r²SCAN + SOC gives tetragonal LaCrRuP2 (space group No. 119) a Ru orbital moment for magnetization along the a axis of -0.002 μ_B.

r²SCAN + SOC gives monoclinic La<sub>2</sub>AgP<sub>2</sub>O (space group No. 12) a spin splitting of the valence band of 0.00 meV, a coefficient α of the SOC-induced valence-band spin splitting of 0.00 eV Å, a conduction-band spin splitting of 0.00 meV and a spin-splitting coefficient α<sub>CB</sub> of 0.00 eV Å.

LDA predicts that AlB2-type ZrB<sub>2</sub> (space group No. 191) has a density of states within about 0.4 eV of the Fermi energy of 0.107 states/eV per atom.

r²SCAN+rVV10 predicts that orthorhombic RbPSe<sub>6</sub> (space group No. 29) has an electron density-of-states effective mass of 6.9 m₀, an effective DOS N<sub>c</sub> (T = 300 K) of 4.6e+20 cm⁻³, a gap to the next-higher conduction band of 0.00 eV, a hole effective mass m<sub>h</sub>* of 2.9 m₀, a DOS effective mass m*<sub>DOS</sub> (holes) of 7.0 m₀ and an effective density of states in the valence band at room temperature of 4.6e+20 cm⁻³.

HSE06 predicts that tetragonal BaSr<sub>3</sub>In<sub>4</sub>As<sub>2</sub>P<sub>2</sub> (space group No. 107) (1 + 1 superlattice) has a volume per atom of 31.2 Å³ per atom.

r²SCAN + SOC gives holes in Mg2Ti3O8 (space group P63mc) (remark: The holes are so heavy that they may hop rather than move in bands, which the calculation assumes) a peak thermoelectric power factor per relaxation time at room temperature of 24 ×10¹⁰ W/(m K² s), a peak thermoelectric power factor per relaxation time at 600 K of 26 ×10¹⁰ W/(m K² s) and a peak thermoelectric power factor per relaxation time at 900 K of 25 ×10¹⁰ W/(m K² s).

r²SCAN+rVV10 gives Pr3Au3Bi4 (space group I-43d) (at 300 K) a phonon frequency at 50% of cumulative κ<sub>lat</sub> (grain size 100 nm) of 30 cm^-1 and a phonon frequency at 90% of cumulative κ<sub>lat</sub> (grain size 100 nm) of 79 cm^-1.

r²SCAN+rVV10 predicts that triclinic C<sub>7</sub>H<sub>6</sub>BFO<sub>3</sub> (space group No. 2) has an avg. on-site spring constant k of C of 773 N/m, an avg. on-site spring constant k of H of 232 N/m, an avg. on-site spring constant k of B of 648 N/m, an avg. on-site spring constant k of O of 498 N/m and an avg. on-site spring constant k of F of 253 N/m.

r²SCAN+U+rVV10 gives MgNi3F8 (space group R-3m) (at 600 K) a median speed of heat-carrying phonons along the highest-κ direction of 2.7 km s⁻¹ and a τ<sub>median</sub> of heat carriers along the axis of largest κ of 2.5 ps.

r2SCAN predicts that orthorhombic Y<sub>2</sub>Ge<sub>5</sub> (space group No. 59) has a volume per atom of 21.0 Å³ per atom.

r²SCAN with HSE06 band edges gives substitutional O on the F site in monoclinic MgAu<sub>2</sub>F<sub>8</sub> (space group No. 14) (site 4e at 0.07 0.1 0.19) an emission bandwidth at room temperature for hole capture by a center of charge -1 of 0.47 eV.

r2SCAN predicts that rhombohedral Nb<sub>3</sub>P<sub>6</sub>TeO<sub>24</sub> (space group No. 146) (remark: has imaginary modes; without LO-TO splitting) has a highest optical phonon frequency at Γ of 1202 cm^-1.

r²SCAN+rVV10 gives a film of HfC(100) on BaSnF6(10-10) a shortest nearest-neighbour distance across the interface of 2.10 Å and an interfacial dipole energy of -0.112 eV.

HSE06 predicts that monoclinic GaGeO<sub>3</sub> (space group No. 15) has a computed band gap E<sub>g</sub> of 3.25 eV.

r²SCAN+rVV10 predicts that Ca5Bi3F (space group I4/mcm) (at 300 K) has a phonon frequency at 50% of cumulative κ<sub>lat</sub> (grain size 100 nm) of 39 cm^-1 and a phonon frequency at 90% of cumulative κ<sub>lat</sub> (grain size 100 nm) of 156 cm^-1.

r2SCAN gives tetragonal MgPdAu<sub>2</sub> (space group No. 119) an unscreened Drude plasma frequency ħω_p of 6.68 eV, a lowest principal unscreened plasma frequency of 5.78 eV, a plasmonic quality factor −ε<sub>1</sub>/ε<sub>2</sub> at 633 nm of 0.61, a solar absorptance α<sub>s</sub> (opaque) of 33 %, a luminous transmittance of a 10 nm thick film of 33 % and an energy width ΔE of the hyperbolic window of 0.00 eV.

BEEF-vdW gives Ba4Sr6PdPt (space group Pmmm) (remark: doubtful: it includes the strain energy of another functional's geometry) an E<sub>form</sub> of -0.28 eV per atom.

r²SCAN+U predicts that triclinic KCo(SO<sub>4</sub>)<sub>2</sub> (space group No. 2) has a VB1–VB2 splitting in the spin channel of the VBM of 0.00 eV.

r²SCAN + SOC gives monoclinic Cs<sub>4</sub>As<sub>2</sub>O<sub>5</sub> (space group No. 8) a spin splitting of the valence band of 0.00 meV and a conduction-band spin splitting of 0.00 meV.

r2SCAN gives orthorhombic W<sub>3</sub>Mo<sub>5</sub> (space group No. 65) a density of states at the Fermi level with spin-orbit coupling of 0.46 per eV per atom.

r2SCAN gives rhombohedral Ni<sub>3</sub>Tl<sub>2</sub>S<sub>2</sub> (space group No. 166) a DOS at the Fermi level of 0.55 per eV per atom.

r²SCAN with HSE06 band edges gives substitutional Mo on the Sn site in rutile SnO<sub>2</sub> (space group No. 136) (remark: further charges may be stable) a 0–0 transition energy for hole capture starting from charge state +1 of 1.43 eV, an E<sub>rel</sub> (h⁺ capture at q = +1) of 0.77 eV, an average phonon energy for hole capture in charge state +1 of 75 meV, a lower bound on the HR factor for hole capture at charge +1 of 10.3, a classical barrier for nonradiative hole capture in charge state +1 of 0.14 eV and a vertical emission energy for radiative hole capture by the +1 state of 0.66 eV.

r²SCAN+rVV10 gives orthorhombic NbBr<sub>2</sub>F<sub>2</sub> (space group No. 71) a nearest-neighbour Nb–F distance of 1.88 Å and a nearest-neighbour Nb–Br distance of 2.56 Å.

r²SCAN+U+rVV10 gives hexagonal Cs<sub>3</sub>Mo<sub>2</sub>I<sub>9</sub> (space group No. 194) a volume per atom of 41.6 Å³ per atom. As measured, Cs3Mo2I9 (P63/mmc) has a volume of 40.18 Å³/atom (diffraction).